At the r2SCAN with HSE06 band edges level, an oxygen-site vacancy (V_O) in Mg4 O5 Zn1 (C2/m) (Wyckoff position 4i (0.4, 0, 0.1), at the chemical potential limit that most favours the defect) (remark: further charges may be stable) shows an E_form at the VBM (q = +2) of -2.84 eV, an E_form at the VBM (q = +1) of -0.30 eV and an E_form at the VBM (q = 0) of 2.76 eV.

At the r2SCAN with HSE06 band edges level, an arsenic-site vacancy (V_As) in chalcopyrite magnesium germanium diarsenide (Δμ at the growth limit of lowest defect ΔHf) shows an E_form at the VBM (q = -3) of 6.78 eV.

According to HSE, H7 Li1 Mg2 Os1 (P6_3/mmc) has a calculated band gap Eg of 4.58 eV.

According to r²SCAN, Ge2 Mn6 N1 (P-4m2) has a D_calc of 6.58 g/cc.

At the r2SCAN+rVV10 with HSE06 band edges level, a selenium-site vacancy (V_Se) in Mg1 Se2 Zn1 (Pmn2_1) (Wyckoff position 2a (0, 0.43, 0.13)) (remark: further charges may be stable) shows a trap level Et − Ev (2+/0) of 1.51 eV, a trap depth Ec − Et (2+/0) of 1.50 eV, a trap level Et − Ev (0/2−) of 2.83 eV and a trap depth Ec − Et (0/2−) of 0.18 eV.

At the r²SCAN level, Hf3Zr3GaBi2 (P-62m) shows a mean interband ε″ (800–2500 nm) of 33.

According to r²SCAN, LuMoO4Br (P-1) has a ⟨q_Bader⟩(Lu) of 2.26 e, a ⟨q_Bader⟩(Mo) of 2.78 e, a ⟨q_Bader⟩(O) of -1.08 e and a ⟨q_Bader⟩(Br) of -0.70 e.

At the PET-OMat-S (machine-learned potential) level, Cd2 Hg1 Mg2 Te5 (R3m) shows a softest optical mode frequency at q = 0 (negative if unstable) of 18.17 cm⁻¹.

According to r2SCAN+rVV10, CdSnAsP (R3m) (at 300 K) has a 50% thermal conductivity accumulation frequency at 100 nm grain size of 48 cm⁻¹ and a 90% thermal conductivity accumulation frequency at 100 nm grain size of 104 cm⁻¹.

According to r²SCAN, La4Ag2GaAl (R-3m) has an absorptive part of the interband relative permittivity at 3 eV of 9.4 and an absorptive part of the interband relative permittivity at 5 eV of 7.4.

According to vdW-DF2, AlB2-type yttrium diboride (P6/mmm) has a unit-cell parameter a of 3.323 angstrom and a c-axis lattice parameter of 3.933 angstrom. In experiments on it, a = 3.3 Å (AlB2 type).

According to r²SCAN, Bi1 C1 Y3 (Cmmm) has a reflectivity for light of wavelength 450 nm of 39 %, a reflectivity for light of wavelength 550 nm of 38 %, a reflectivity for light of wavelength 633 nm of 39 % and a reflectivity for light of wavelength 650 nm of 39 %.

According to r2SCAN with HSE06 band edges, Ca vacancy in wollastonite (CaSiO3) (P-1) (site 2i at 0.03 0.25 0.01, in the growth that favours it most) has an E_form at the VBM (q = +2) of 2.56 eV, an E_form at the VBM (q = +1) of 3.30 eV, an E_form at the VBM (q = -1) of 5.41 eV and an E_form at the VBM (q = -2) of 8.08 eV.

According to r²SCAN, As1 Ca1 Ge1 Ru2 (I4mm) (biaxial ε∥ = -0.5%, (100) plane) has a density of states within about 0.2 eV of the Fermi energy of 0.505 states/eV per atom, an energy relative to the unstrained structure of 0.579 meV per atom and an average in-plane stress (tensile positive) of -1.052 GPa.

According to r²SCAN, Au1 Hf3 Ru2 (P4/mmm) has a density of states at the Fermi level of 0.41 per eV per atom.

At the r2SCAN+rVV10 shifted to the HSE06 gap level, HgCd2Te3 (Cmc21) shows a refractive index at 589 nm for light polarized along a of 3.12, a refractive index along the b axis at 589 nm of 3.13 and a refractive index for 589 nm light polarised parallel to the c-axis of 3.15.

At the r2SCAN + spin-orbit coupling level, Co4 Ge4 Sr3 (I-43m) shows an orbital magnetic moment of cobalt with spins along the a axis of 0.058 μ_B.

According to r²SCAN, Ag1 Cs2 F6 Hg1 (I4/mmm) has a largest sphere-integrated spin magnetic moment of 0.52 μ_B.

At the r²SCAN level, Hf1 N2 Nb1 Zr1 (R3m) shows an E_form of -1.48 eV/atom.

According to HSE, Al3 As1 P1 Sb1 (Cm) has a calculated band gap Eg of 1.49 eV.

According to r2SCAN+rVV10, Au1 La1 Sb1 (Cm) has an average volume per atom of 27.1 Å^3/atom. When Au1 La1 Sb1 (P63/mmc) is measured, the volume is 26.13 Å³/atom (295 K, diffraction).

At the LDA level, C20H10Cl8O4 (P-1) shows a calculated band gap Eg of 2.01 eV.

At the r²SCAN level, a-Ni-Zr-P (27 at.% Zr and 25 at.% P, balance Ni) (remark: a learned potential made the glass; this method failed its lab check) shows a total thermal conductivity (T = 600 K) of 6.87 W m-1 K-1.

At the LDA level, Ba2 O1 Po1 (P4/nmm) shows an E_form of -2.41 eV/atom.

According to r²SCAN, Co4 Fe2 Ge1 Si3 (Pmm2) (-2% uniaxial deformation along [001]) has a density of states within about 0.2 eV of the Fermi energy of 0.590 states/eV per atom, a spin polarisation of the electronic states near the Fermi level of -24.87 % and a largest local spin magnetic moment μ_spin of 2.555 μ_B.

At the r2SCAN+rVV10 level, monoclinic MoO2 (10-1) deposited on HfSe3 (001) (remark: this method failed a lab check: work of separation) shows a W_sep of 0.25 J/m2.

At the r2SCAN+rVV10 level, Al1 N1 S2 Ti1 (Pmmn) shows a D_calc of 2.85 g/cc, a decomposition energy (negative if stable) of 185 meV per atom, a cohesion energy of 5.32 eV/atom and a density of states at the Fermi energy of 0.11 per eV per atom.

According to MEAM (force field), Co2 Mn3 Ni7 (Pmmm) (at a pressure of 8 GPa) has an average volume per atom of 10.8 Å^3/atom.

According to r²SCAN, La2Ir3Ga (R-3m) has a shear elastic modulus of 47.3 GPa, a Young's modulus E of 129 GPa, a Poisson ratio of 0.36, a D_calc of 13.4 g/cc, a B of 152 GPa and an A^U of 1.9.

At the r²SCAN level, Cu7 Zn16 Zr6 (Fm-3m) shows a number of electrons in occupied 4d states per Zr atom of 3.5, an occupied Zr 4d band center relative to the Fermi level of -1.71 eV, a number of electrons in occupied 3d states per Cu atom of 9.8, an occupied Cu 3d band center relative to the Fermi level of -3.35 eV, a number of electrons in occupied 3d states per Zn atom of 10 and an occupied Zn 3d band center relative to the Fermi level of -7.47 eV.

According to r²SCAN, K2NiF4-type Cs2AgF4 (I4/mmm) has a free-carrier plasma frequency of 1.68 eV, a √⟨v_F²⟩ of 4.47 ×10⁵ m/s, a ρ0λ product of 80.5 ×10⁻¹⁶ Ω m², a smallest intraband plasma frequency of 0.10 eV, a largest intraband plasma frequency of 2.06 eV and a ρλ product along the best axis of 53.7 ×10⁻¹⁶ Ω m².

At the r²SCAN level, Mo2 Ti3 (R-3m) shows an average volume per atom of 16.2 Å^3/atom.